Computed values

Measurements on HfO2 (phase not stated) find a Poisson's ratio of 0.2. According to PBEsol, rutile hafnium oxide has a stiffness matrix element C33 of 491.2 GPa, a stiffness matrix element C44 of 105.1 GPa, a max. Γ phonon freq. (computed cell) of 798.9 cm^-1 and a ν_VRH of 0.300. According to PBEsol, C3Hf2Ta in P-3m1 has a stiffness matrix element C33 of 539.4 GPa, a stiffness matrix element C44 of 234.2 GPa, a ν_VRH of 0.199, a v_L (polycrystal) of 6.500 km s⁻¹, a S-wave velocity of the polycrystalline material of 3.983 km s⁻¹ and a θ_D from the mean sound velocity of 575.9 K. At the PBEsol level, cristobalite-type boron phosphate in I-4 shows a stiffness matrix element C33 of 158.8 GPa, a stiffness matrix element C44 of 61.17 GPa, a ν_VRH of 0.109, a v_L (polycrystal) of 7.029 km s⁻¹, a S-wave velocity of the polycrystalline material of 4.655 km s⁻¹ and a θ_D from the mean sound velocity of 688.3 K. At the PBEsol level, P2Rh2Sr in I4/mmm shows a stiffness matrix element C33 of 98.15 GPa, a stiffness matrix element C44 of 26.77 GPa, a ν_VRH of 0.303, a v_L (polycrystal) of 4.820 km s⁻¹, a S-wave velocity of the polycrystalline material of 2.562 km s⁻¹ and a θ_D from the mean sound velocity of 326.2 K. According to PBEsol, sodium indate (NaInO2) in R-3m (+3.6% equibiaxial strain in (0001)) has a stiffness matrix element C33 of 117.5 GPa, a stiffness matrix element C44 of 41.94 GPa, an energy difference ΔE with respect to the unstrained lattice of 24.57 meV per atom, a mean in-plane stress σ_∥ (positive = tensile) of 8.652 GPa, a ν_VRH of 0.234 and a v_L (polycrystal) of 5.200 km s⁻¹. According to PBEsol, HfPdRuSi2 in I-4m2 has a stiffness matrix element C33 of 353.2 GPa, a stiffness matrix element C44 of 74.22 GPa, an isotropically averaged Drude plasma energy of 4.922 eV, an in-plane Drude plasma frequency of 4.217 eV, a Drude plasma energy ħω_p along the c axis of 6.092 eV and an orientationally averaged ρλ figure of merit of 12.68 10⁻¹⁶ Ω m². At the LDA level, C3Hf2Ti in P-3m1 shows a stiffness matrix element C33 of 497.9 GPa, a stiffness matrix element C44 of 207.2 GPa, a ν_VRH of 0.209, a v_L (polycrystal) of 6.954 km s⁻¹, a S-wave velocity of the polycrystalline material of 4.216 km s⁻¹ and a θ_D from the mean sound velocity of 619.0 K. When ZrB2 (P6/mmm) is measured, the C33 is 436.1 GPa (single crystal, 300 K), the C44 is 247.5 GPa (single crystal, 300 K), the Poisson's ratio is 0.14 (298 K) and the Debye temperature is 585 K (calorimetric, low temperature, acoustic modes only convention, low-temperature heat capacity). According to PBE, AlB2-type zirconium diboride has a stiffness matrix element C33 of 433.4 GPa, a stiffness matrix element C44 of 250.1 GPa, a ν_VRH of 0.133, a v_L (polycrystal) of 9.509 km s⁻¹, a S-wave velocity of the polycrystalline material of 6.188 km s⁻¹ and a θ_D from the mean sound velocity of 928.7 K. At the PBEsol level, rutile ruthenium dioxide shows a stiffness matrix element C33 of 579.0 GPa, a stiffness matrix element C44 of 115.3 GPa and a ν_VRH of 0.347. According to r2SCAN, Hf2TiC2N in P-3m1 has a stiffness matrix element C33 of 523.4 GPa, a stiffness matrix element C44 of 200.6 GPa, an isotropically averaged Drude plasma energy of 5.132 eV, an in-plane Drude plasma frequency of 5.716 eV, a Drude plasma energy ħω_p along the c axis of 3.696 eV and an orientationally averaged ρλ figure of merit of 15.58 10⁻¹⁶ Ω m². According to PBEsol, SrAs2O6 in P-31m has a stiffness matrix element C33 of 149.8 GPa, a stiffness matrix element C44 of 47.91 GPa, a ν_VRH of 0.281, a v_L (polycrystal) of 6.438 km s⁻¹, a S-wave velocity of the polycrystalline material of 3.555 km s⁻¹ and a θ_D from the mean sound velocity of 507.2 K. At the PBEsol level, TiZrC2 in I41/amd shows a stiffness matrix element C33 of 517.0 GPa, a stiffness matrix element C44 of 153.2 GPa, a ν_VRH of 0.219, a v_L (polycrystal) of 8.904 km s⁻¹, a S-wave velocity of the polycrystalline material of 5.341 km s⁻¹ and a θ_D from the mean sound velocity of 782.1 K.